First-principles data

crystal	symmetry	system	theory	cell volume per atom [Å^3/atom]	lab value
PtNi2P6	#4	-	r2SCAN	14.4	-
Nb2TaC3	#164	-	PBE	11.3	-
Cs2NaMoBr6	Fm-3m	-	r2SCAN+rVV10	32.4	-
KNaSn2O3	Cm	-	PBEsol	19.9	-
w-BN	-	at 5 gigapascals	PBEsol	5.8	BN (F-43m) at ambient pressure: volume 5.91 Å³/atom (diffraction)
MoLi2O4	#82	-	r2SCAN	13.3	MoLi2O4 (R-3): volume 13.49 Å³/atom (150 K, diffraction)
RbTlO2	R-3m	-	PBEsol	16.7	-
rhombohedral SbI3	-	-	rev-vdW-DF2	41.1	volume 42.20 Å³/atom (diffraction)
SnBi4Se7	#164	-	r2SCAN+rVV10	28.7	-
TiP-type ZrAs	#194	-	WC	19.9	volume 20.16 Å³/atom (diffraction)
D022 Ni3Ta	#139	-	PBEsol	11.9	volume 12.26 Å³/atom (diffraction)
Pd3Pb	Pm-3m	-	LDA	16.0	volume 16.16 Å³/atom (diffraction)
Cu2AgPt	#119	-	PBE	14.4	-
Al3PSb2	#119	-	PBEsol	25.9	-
Mo4W2Ti3C9	#166	-	r2SCAN	10.2	-
GaSb	-	-	PBEsol	28.6	-
Te7O12F4	#15	-	r2SCAN+rVV10	15.0	-
alpha-KHF2	-	-	PBEsol	13.3	volume 13.68 Å³/atom (diffraction)
NbAs	#187	-	PBEsol	17.1	NbAs (I41md): volume 17.39 Å³/atom (diffraction)
Li3CoMoO5	P-1	-	r2SCAN+U	9.2	-
cubic perovskite CaCsF3	#221	-	WC	17.8	-
CeCaKSbO6	#146	-	r2SCAN+rVV10	14.1	-
Fe2TeO5	#4	-	r2SCAN+rVV10	12.1	-
HfZr2N3	P21/m	-	PBE	12.0	-
Fe2Mn2Ge	#139	-	r2SCAN	12.8	-
GaMnF5	#15	-	r2SCAN+U	12.8	-
beta-Mg2Si	-	-	PBE	21.6	volume 21.22 Å³/atom (diffraction)
Au7P10I	#162	-	PBE	21.3	volume 20.44 Å³/atom (diffraction)
KSnP	P63mc	-	LDA	27.5	-
MoP6	#65	-	r2SCAN	17.1	-
ScMnSi	P-62m	no spin	r2SCAN	14.7	-
InSc3	#221	-	vdW-DF-C09	22.2	InSc3 (P63/mmc): volume 23.13 Å³/atom (diffraction)